Computed values

SCAN predicts that HfRu2TiN2 in Pm has a calculated VBM–CBM gap of 0.0 eV.

DFT-HSE06 predicts that CaAsI in P21/m has a calculated VBM–CBM gap of 0.0 eV.

DFT-r2SCAN gives intermetallic V2NiRh9 in No. 123 a calculated VBM–CBM gap of 0.0 eV.

rev-vdW-DF2 gives marcasite-type ruthenium diantimonide in No. 58 a calculated VBM–CBM gap of 0.0 eV. Measurements on it find a band gap of 0.33 eV (electrical transport).

DFT-r2SCAN predicts that CrMnPt14 in P4/mmm has a calculated VBM–CBM gap of 0.0 eV.

DD-r²SCANH predicts that ZnLaLuSiO6 in R3 has a calculated VBM–CBM gap of 7.3 eV.

HISS gives intermetallic Y2NiMg in No. 123 (in the Y2NiZn lattice) a calculated VBM–CBM gap of 0.0 eV.

DFT-HSE06 predicts that sodium calcium molybdenum fluoride (Na2CaMoF8) in No. 47 has a calculated VBM–CBM gap of 3.3 eV.

DFT-HSE06 gives CsNO2 in P3121 a calculated VBM–CBM gap of 4.3 eV.

r²SCANh predicts that silver cadmium gallium selenide (AgCd2GaSe4) in No. 8 ((010)-plane biaxial strain: +1%) has a calculated VBM–CBM gap of 0.6 eV. Experiment gives unstrained AgCd2GaSe4 (phase not stated) a band gap of 1.74 eV (77 K, approximate value).

DFT-PBEsol gives orthorhombic potassium cyanide in No. 59 a calculated VBM–CBM gap of 5.0 eV.

HSE03+SOC predicts that intermetallic BaZnGa2Al in No. 119 (uniaxial [001] strain of +2%, laterally clamped) has a calculated VBM–CBM gap of 0.0 eV.

LAK predicts that Al4ZrGeO10 in No. 38 has a calculated VBM–CBM gap of 5.0 eV.

GW (G0W0@r²SCAN) gives Ca2ScTaO6 in Fm-3m (on the lattice of Ca2ScBiO6) a calculated VBM–CBM gap of 5.1 eV.

DFT-HSE06 gives Sr3GeN3 in R-3 a calculated VBM–CBM gap of 0.8 eV.

DFT-HSE06 gives indium bromide (In4Br7) in No. 166 a calculated VBM–CBM gap of 3.0 eV.

DFT-HSE06 gives In2PAs in P3m1 a calculated VBM–CBM gap of 0.6 eV.

DFT-HSE06 gives lead titanium oxide (PbTi3O7) in No. 11 a calculated VBM–CBM gap of 3.4 eV.

DFT-HSE06 gives Li2PbGeBr6 in No. 146 a calculated VBM–CBM gap of 3.7 eV.

TASK gives SnGeO4 in No. 119 (P = 15 GPa) a calculated VBM–CBM gap of 3.6 eV.

DFT-HSE06 gives cesium strontium zinc fluoride (Cs3SrZn2F9) in No. 164 a calculated VBM–CBM gap of 7.3 eV.

DFT-HSE06 predicts that CsBiGeO4 in No. 11 has a calculated VBM–CBM gap of 4.7 eV.

DFT-HSE06 gives TlCrH2Cl8 in No. 2 a calculated VBM–CBM gap of 3.3 eV.

r²SCAN+rVV10 predicts that LiPbNpBr6 in P-31c has a calculated VBM–CBM gap of 1.8 eV.